FePt$_5$ (space group C2/m, monoclinic) by r²SCAN → bulk modulus B$_0$ 251 GPa
Fe$_3$Ni$_2$O$_{24}$P$_6$W (space group R3, rhombohedral) by r²SCAN+U → bulk modulus B$_0$ 144 GPa
P$_4$Zr$_7$ (space group C2/m, monoclinic) by r²SCAN → bulk modulus B$_0$ 144 GPa
BaIrO$_6$Pb (space group P312, trigonal) by SevenNet-l3i5 (machine-learned potential) → bulk modulus B$_0$ 69 GPa
hexagonal tantalum diboride by r²SCAN → bulk modulus B$_0$ 317 GPa [experiment: bulk modulus 336.3 GPa (AlB2-type hexagonal, powder, equation of state from high-pressure X-ray diffraction)]
CILaN$_2$ (space group P2$_1$/m, monoclinic) by GGA-PBEsol → bulk modulus B$_0$ 71 GPa
B$_2$CrTa$_2$ (space group P4/mbm, tetragonal) by r²SCAN → bulk modulus B$_0$ 295 GPa
AlAuBaSn$_2$ (space group I4mm, tetragonal) by r²SCAN → bulk modulus B$_0$ 59 GPa
Ga$_{15}$NiO$_{48}$Si$_{16}$ (space group P31m, trigonal) by r²SCAN → bulk modulus B$_0$ 154 GPa
BaAgTeF (space group P4/nmm) by r²SCAN+rVV10 → bulk modulus B$_0$ 49 GPa
As$_2$Mg (space group Pna2$_1$, orthorhombic) by r²SCAN → bulk modulus B$_0$ 48 GPa
ScSi$_4$V (space group Amm2, orthorhombic) by r²SCAN → bulk modulus B$_0$ 118 GPa